First-principles data

According to r²SCAN+D3(BJ), MoWS4 [Cmm2, orthorhombic] has a calculated minimum direct band gap of 1.813 eV. In experiments on MoWS4 (alloy, P63/mmc), the smallest direct gap is 1.85 eV (photoluminescence).

According to r²SCAN, RhRuMgGe [F-43m, cubic] has a B0 of 192 GPa.

According to r²SCAN+U and HSE06, Mn3KCs2F12 [C2/c, monoclinic] has a frequency of the strongest IR mode of 624 cm⁻¹, an IR intensity of the most intense mode of 729 km/mol, a sum of infrared (IR) band intensities of 4458 km/mol and a highest polar LO phonon frequency of 694 cm⁻¹.

At the r²SCAN+rVV10 shifted to the HSE06 gap level, PuAuRbS3 [Cmcm, orthorhombic] shows an index of refraction for a-polarized light (589 nm) of 2.64, an index of refraction for b-polarized light (589 nm) of 2.49 and a nc(589 nm) of 2.72.

At the r²SCAN+rVV10 shifted to the HSE06 gap level, KBaAsS3 [P21/c] shows a refractive index in the long-wavelength limit of 2.19, an ε∞ of 4.78, a refractive index at 589 nm of 2.30, a birefringence in the long-wavelength limit of 0.080, a birefringence at a wavelength of 589 nm of 0.094 and an Abbe no. of 13.

According to r²SCAN+rVV10, C20H28AuS6 [P-1, triclinic] has a volume-normalised absorption cross-section of a small spherical particle in water over 400–700 nm of 0.71 μm²/μm³ and a volume-normalised absorption cross-section of a small spherical particle in water over 700–1350 nm of 3.3 μm²/μm³.

At the PET-MAD-S 1.6 (machine-learned potential) level, Sn2Al2Mg4CaSr [Amm2, orthorhombic] shows a B0 of 40 GPa.

According to AM05, GaAgPtPd [I4/mmm, tetragonal] has a calculated band-gap energy of 0.00 eV.

At the HSE06+D3 level, Ga6Te5Se [Cm, monoclinic] shows an a-axis lattice constant of 17.57 Å, a cell parameter along the b axis of 4.038 Å, a c-axis length of 10.47 Å, a volumetric mass density of 5.272 g/cm^3, an average nearest-neighbor distance of 2.531 Å and a ∠(a, c) of the conventional cell of 105.6 degrees.

At the r²SCAN+rVV10 level, PuInCl4 [C2/c, monoclinic] shows an E_above_hull of 61 meV/atom, an E_coh of 3.89 eV per atom, a volumetric mass density of 4.56 g/cm^3 and a ΔHf (incl. SOC) of -1.935 eV per atom.

At the r²SCAN+rVV10 level, GaMgCr4 [P4/nmm, tetragonal] (remark: not the ground state; doubtful: the cells may be in different spin or electronic states, so their differences needn't come from the stated change) shows a near-Fermi-level density of states (DOS, window half-width ≈ 0.4 eV) of 0.435 states/eV per atom.

At the r²SCAN level, Sc6NiSn2 [P-62m] shows a μ0M of 0.23 T and a DOS spin polarization at EF of 42 %.

At the PBEsol level, EuGe2 [I4/mmm, tetragonal] shows a net spin moment of 2.26 μ_B/atom.

According to r²SCAN with HSE06 band edges, a H interstitial defect (H_i) in BaTeO3 [P21/m, monoclinic] (in the growth regime where the defect forms most readily) has a defect formation enthalpy with the Fermi energy at midgap of 0.46 eV.

According to r²SCAN, Pd2RhMg3 [P-3m1, trigonal] (remark: metallic, and in good metals electrons carry most of the heat) has a ratio of bulk modulus to shear modulus of 1.86, a longitudinal sound velocity of 5.26 km s⁻¹, a transverse wave speed cT of 2.94 km s⁻¹, an average acoustic velocity of 3.27 km s⁻¹, a Debye temp. of 393 K and a glass limit of κ_lat of 1.0 W/mK.

At the r²SCAN+SOC level, La2Cu2O2SeS [P4mm] shows a Seebeck coefficient Sa of the undoped material at 900 K of -384 μV/K and an intrinsic Scc(900 K) of -221 μV/K.

At the r²SCAN level, FeMg2Sc2 [I4/mmm, tetragonal] shows a reflection dip wavelength λ_dip of 400 nm and a reflectance at the dip minimum of 52 %.

According to r²SCAN, PtPdLaSr [Amm2, orthorhombic] has a B0 of 57 GPa.

At the PET-OMAD-S (machine-learned potential) level, Pd2Pb3 [P63/mmc] shows a volume per atom of 23.6 Å^3/atom.

According to r²SCAN, Sn2PO4Cl [Ama2, orthorhombic] has a static εr of 23.9.

According to rev-vdW-DF2, WSbBi [I4/mmm, tetragonal] has a volume per atom of 25.5 Å^3/atom.

At the HSE06+SOC level, holes in Nb2Ca4O9 [P21/c, monoclinic] (remark: The holes are so heavy that they may hop rather than move in bands, which the calculation assumes) shows an absolute Seebeck coefficient S(T = 300 K) at doping level N = 1e+18 cm⁻³ of 737 μV/K, an absolute Seebeck coefficient S(T = 300 K) at doping level N = 1e+19 cm⁻³ of 539 μV/K, an absolute Seebeck coefficient S(T = 300 K) at doping level N = 1e+20 cm⁻³ of 341 μV/K and an absolute Seebeck coefficient S(T = 300 K) at doping level N = 1e+21 cm⁻³ of 148 μV/K.

At the PBEsol level, AlScN2 [P4/nmm, tetragonal] (under an applied pressure of 1.5 GPa) shows a softest optical mode frequency at q = 0 (negative if unstable) of 174.5 cm⁻¹.

According to r²SCAN, Mn4TaHf3 (110) [P4/mmm, tetragonal] (4.4 Å thick film) has a near-Fermi-level density of states (DOS, window half-width ≈ 0.2 eV) of 1.021 states/eV per atom, a degree of spin polarisation around EF of -24.63 % and a largest on-site spin moment of 3.284 Bohr magnetons.